Computed values

wolframite indium orthotantalate (P2/c, #13) | r2SCAN | mean coefficient of linear thermal expansion at 1000 K 5.7 10⁻⁶/K | mean coefficient of linear thermal expansion at 1300 K 5.8 10⁻⁶/K
MoTi2 (C2/m, #12) | r2SCAN | shear modulus of elasticity 57.5 GPa | modulus of elasticity 153 GPa | Poisson's ratio ν 0.33 | mass per unit volume 6.50 g/cm^3 | modulus of hydrostatic compression 150 GPa | Ranganathan–Ostoja-Starzewski anisotropy index 0.47
InMnS4Zn (Imma, #74) | r2SCAN (remark: without LO-TO splitting) | highest optical phonon frequency at Γ 361 cm^-1
CdHg2STe2 (Imm2, #44), (1 0 0) surface plane, 11.2 Å film | LDA (remark: doubtful: it includes the strain energy of another functional's geometry) | surface energy 0.30 J/m2
Cu2GaY2 (Immm, #71) | r2SCAN | width of the hyperbolic region 0.00 eV | average interband dielectric loss factor ε″ over the 800–2500 nm band 37
Ga2LaNi2Sc (P-3m1, #164), (10-10) surface plane, 11.0 Å film | HSE06 (remark: doubtful: it includes the strain energy of another functional's geometry) | surface energy 1.62 J/m2
NiRhScZn (F-43m, #216), Pd_Ni center, 1 in 8 | r2SCAN | substitution energy E_sub -0.84 eV
C11H11ClO3 (P21) | r²SCAN+rVV10 shifted to the HSE06 gap | computed absorption onset energy minus bandgap 0.07 eV | direct absorption onset at α = 10 μm⁻¹ 3.15 eV | direct optical absorption coefficient α at λ = 589 nm 0.00 per μm
LiYW2O8 (lithium yttrium double tungstate) (P2/c, #13), at 300 K | r2SCAN | phonon thermal conductivity 1.9 W/m·K | lattice thermal conductivity κ_pure of isotopically pure material 1.9 W/m·K | phonon thermal conductivity for a grain size of 100 nm 1.7 W/m·K | thermal diffusivity due to phonons 0.74 mm²/s | CV 2.52 MJ/(m³ K) | heat-capacity-weighted anharmonic linewidth-to-frequency ratio in percent 4.1
BeMgS2 (Pna21, #33), temperature: 300, grain: 20 | r2SCAN | r2SCAN-BTE phonon thermal conductivity at 300 K, maximised over all directions 20.09 W/m·K | isotopically pure average lattice thermal conductivity at 300 K (r2SCAN, BTE) 19.34 W/m·K | 4-phonon to total scattering rate ratio for heat-carrying modes (phonon BTE, r2SCAN, 300 K) 5.8 % | Λ50 at 300 K (phonon BTE, r2SCAN) 109.0 nm | κ_lat along the a axis at 300 K from the phonon Boltzmann equation in r2SCAN 18.23 W/m·K | κph(300 K) parallel to b from the Peierls–Boltzmann equation at the r²SCAN level 20.09 W/m·K
Li3SbO4 (P2/c) | r2SCAN | single-axis rms displacement u_rms (Li, 0 K) 0.088 Å | single-axis rms displacement u_rms (Sb, 0 K) 0.030 Å | single-axis rms displacement u_rms (O, 0 K) 0.055 Å
Ni3V2O8 (Cmce) | GW (G0W0@r²SCAN) | computed band gap Eg 3.27 eV [lab value: band gap = 2.29 eV (Kagome staircase, single crystal, 300 K, optical absorption)]
RuCo6Ni (P4/mmm) | SevenNet-0 (machine-learned potential) | frequency of the lowest Γ-point optical mode (negative values denote imaginary frequencies) 99.41 cm^-1
CsGe3Ni3 (P-3m1, #164) | r²SCAN+rVV10 | exfoliation energy 10.8 meV/Å²
LaNiCuGa (R3m) | r2SCAN | Drude plasma frequency 4.54 eV | root-mean-square Fermi velocity 4.83 ×10⁵ m/s | electrical resistivity times electron MFP 13.0 ×10⁻¹⁶ Ω m² | minimum plasma frequency 2.93 eV | plasma frequency along the direction where it is highest 5.16 eV | best-axis ρλ 10.3 ×10⁻¹⁶ Ω m²
BaSr2Zn4 (Immm, #71) | r2SCAN | elastic stiffness constant C44 8.9 GPa | elastic stiffness constant C55 11.0 GPa | elastic stiffness constant C66 9.0 GPa
CuAlGeS4 (I-4), N on S's site | r²SCAN with HSE06 band edges | PL FWHM (300 K, electron capture, initial charge 0) 0.30 eV
BCW4 (P2/c, #13) | r2SCAN | density of states within about 0.4 eV of the Fermi energy 0.419 states/eV per atom
Al2C2Cr3Ta (P3m1, #156) | r2SCAN | a 2.904 Å | c 12.94 Å | mass per unit volume 7.291 g/cm^3 | avg. NN distance rNN 2.159 Å
NiSe2Te (P21, #4) | r²SCAN+rVV10 | per-atom electron population of the occupied Ni(3d) states 8.8 | centroid of the occupied Ni 3d PDOS (E_VBM = 0) -1.61 eV | per-atom electron population of the occupied Te(5s) states 1.9 | centroid of the occupied Te 5s PDOS (E_VBM = 0) -11.75 eV | per-atom electron population of the occupied Te(5p) states 3.6 | centroid of the occupied Te 5p PDOS (E_VBM = 0) -4.05 eV
SrZnSbF (P4/nmm), (102) surface, ending in ZnF over Sb, from the bulk band edges | HSE06 | conduction band minimum below the vacuum level 3.18 eV
Ia-3 Lu2O3(110) on Fd-3m C(110) | r²SCAN+rVV10 with HSE06 band edges | ΔEv (film relative to the substrate) -1.44 eV | ΔEc (film relative to the substrate) -1.03 eV
In2Si2O7 (C2/m), Mg on In's site | r²SCAN with HSE06 band edges (remark: further charges may be stable) | PL FWHM (300 K, electron capture, initial charge 0) 0.77 eV
Bi2ZnNiO6 (P21/c) | r²SCAN+U | fractional change in magnetic moment per fractional change in volume 0.64 | modulus of hydrostatic compression 112 GPa